Calculated properties

double perovskite Sr2CaTeO6, at 300 K by r2SCAN => intragranular κ_lat along the a axis (grain size 100 nm) 1.9 W/(m K), intragrain lattice thermal conductivity along b for a grain size of 100 nm 1.9 W/(m K), lattice thermal conductivity κL of an individual 100 nm crystallite along the c axis 2.1 W/(m K)
FeNi5 (C2/m) by PBEsol+DMFT at 600 K with a fixed double counting => percentage of magnetic-ion-derived states at the poorer edge of the DMFT gap Eg, reported as 0 if Eg is zero or set by a wide band 0.00 %
GeO2 (Pna21) by PBEsol+D3 => formation energy per atom -1.62 eV atom⁻¹; vs observed: GeO2 (phase not stated): formation enthalpy = -536.8 kJ/mol (298 K)
Ca3YAl8 (P3m1) by r2SCAN => formation energy per atom -0.39 eV atom⁻¹
Al2HfS5 (C2/m) by r2SCAN+rVV10 => ρ_calc 3.98 g cm⁻³, decomposition energy (negative if stable) 37 meV atom⁻¹, cohesive energy Ec 5.12 eV atom⁻¹
K2N3 (Fdd2) by r2SCAN+rVV10 => N(EF) 0.19 per eV per atom
HfO2 (210) (polar orthorhombic hafnia structure) with a Co (0001) overlayer by r2SCAN+rVV10 => interface distance d_int 1.70 Å
CsTl4Sb2 (Cmmm) by r2SCAN+rVV10 => reflectance (λ = 450 nm) 48 %, reflectance (λ = 550 nm) 53 %, reflectance (λ = 633 nm) 56 %, reflectance (λ = 650 nm) 56 %
SnO monolayer/Ti (10-10) interface by r2SCAN+rVV10 (remark: the sheet didn't stay whole) => unrelaxed work of separation W_sep 5.409 J/m^2, vertical distance between the monolayer and the surface 1.734 Å, work function Φ of the contact 4.042 eV, shift of the vacuum level caused by the 2D overlayer -0.056 eV
Rb2Pt (Fm-3m) by PBEsol => B0 16 GPa
rhombohedral Sr2NBr (10-14) on cubic SrTiO3 (110) by r2SCAN+rVV10 with HSE06 band edges => valence band offset of the film with respect to the substrate 2.67 eV, conduction band offset of the film with respect to the substrate 2.21 eV
AuAlS2 (P63/mmc), at 300 K by r2SCAN => lattice thermal conductivity (κl) along [100] 14 W/(m K), LTC along the b-axis 14 W/(m K), lattice part of the thermal conductivity along c 26 W/(m K)
amorphous HfO2 with an Al3Os metal gate by r2SCAN (remark: a learned potential made the glass; this method failed a lab check: effective work function on HfO₂) => effective work function (EWF) 3.541 eV
beta-Ga2O3 (C2/m), (Si_Ga + Ti_Ga) complex by r2SCAN => E(d = 4.47 Å) − E(nearest pair) for q = +2 (lowest found) -0.02 eV
TlAcTe2 (R-3m) by r2SCAN+rVV10 => main component Vzz of the EFG tensor at Tl -1.39 ×10²¹ V/m², EFG asymmetry parameter η at the Tl site 0.00, main component Vzz of the EFG tensor at Ac 3.15 ×10²¹ V/m², EFG asymmetry parameter η at the Ac site 0.00, main component Vzz of the EFG tensor at Te 2.21 ×10²¹ V/m², EFG asymmetry parameter η at the Te site 0.00
Rb2Mn2(SO4)3 langbeinite by r2SCAN+U => K/G 1.72, longitudinal sound velocity 5.03 km/s, transverse elastic wave velocity vt 2.88 km/s, mean sound velocity vm 3.19 km/s, Debye temperature (ΘD) 394 K, theoretical minimum κL 1.0 W/(m K)
Hf2Rh5Sn (Pbam) by r2SCAN => formation energy per atom -0.92 eV atom⁻¹
TlNdS2 (R-3m), holes by HSE06 => 300 K Seebeck coefficient when doped to 1e+18 carriers per cubic centimeter 355 μV K⁻¹, 300 K Seebeck coefficient when doped to 1e+19 carriers per cubic centimeter 170 μV K⁻¹, 300 K Seebeck coefficient when doped to 1e+20 carriers per cubic centimeter 51 μV K⁻¹
MnCu5 (C2/m), double counting: following, bands: pbesol, kelvin: 600 by PBEsol+DMFT at 600 K => percentage of magnetic-ion-derived states at the poorer edge of the DMFT gap Eg, reported as 0 if Eg is zero or set by a wide band 0.00 %
C4H5N3O2 (P1), at 8 GPa by PET-MAD-S 1.6+D3(BJ) (machine-learned potential) => atomic volume 7.3 Å³/atom; vs observed: C4H5N3O2 (P1) at ambient pressure: volume = 9.69 Å³/atom (105 K, diffraction)
La5Sn3P (P63/mcm) by r2SCAN => N(EF) 0.14 per eV per atom
LaAlO3 (11−20) (rhombohedral perovskite structure) with a CuZn (110) overlayer by r2SCAN+rVV10 => interface distance d_int 2.27 Å
clinopyroxene CaNiGe2O6 by HSE06 => high-frequency relative permittivity 3.39, refractive index n 1.84, linear birefringence 0.041, electronic zero-frequency reflectivity R(0) 0.088, electronic polarizability αe 12.5 Å³ per formula unit
AgInTe2 (P-4m2) by r2SCAN + SOC (remark: The undoped crystal's own electrons and holes change the coefficient by 10 μV/K or more up to 10¹⁸ per cm³ at 300 K, up to 10¹⁹ at 600 K and up to 10²⁰ at 900 K, and the second set's often at heavier doping and lower temperature too. Those values, of which some even have their sign reversed, hang on the gap, and on giving electrons and holes the same relaxation time. r2SCAN usually makes a gap too narrow. HSE06 gives these bands a gap of 0.45 eV) => electrical conductivity per relaxation time σ/τ of the undoped material at 300 K 0.076 ×10¹⁸ per Ω m s, electrical conductivity per relaxation time σ/τ of the undoped material at 600 K 0.53 ×10¹⁸ per Ω m s, electrical conductivity per relaxation time σ/τ of the undoped material at 900 K 1.4 ×10¹⁸ per Ω m s